DFT results

ZnScPdNi in F-43m; PET-OMat-S (machine-learned potential); V/N: 15.1 Å^3/atom
Cd2Pb2SeTe3 in R3m; DFT-LDA; V/N: 36.6 Å^3/atom
TaCo2As3 in P-6m2, NSP calculation; r²SCAN+rVV10; V/N: 14.7 Å^3/atom
Fe8GaC4 in I4/m; DFT (PBEsol); V/N: 9.4 Å^3/atom
bismuth niobate (BiNbO4) in C2/c; r2SCAN meta-GGA; V/N: 13.2 Å^3/atom; vs experimental value: BiNbO4 (P-1): volume = 13.55 Å³/atom (diffraction)
ZnMoN2 in P6_3/mmc, (10-10) plane strained biaxially by -1.5%; DFT-LDA; V/N: 9.3 Å^3/atom
YSi2TaO8 in I-4m2; DFT (PBEsol); V/N: 11.0 Å^3/atom
Y8Ni4Al3Ga in I4/mmm; r2SCAN meta-GGA; V/N: 21.3 Å^3/atom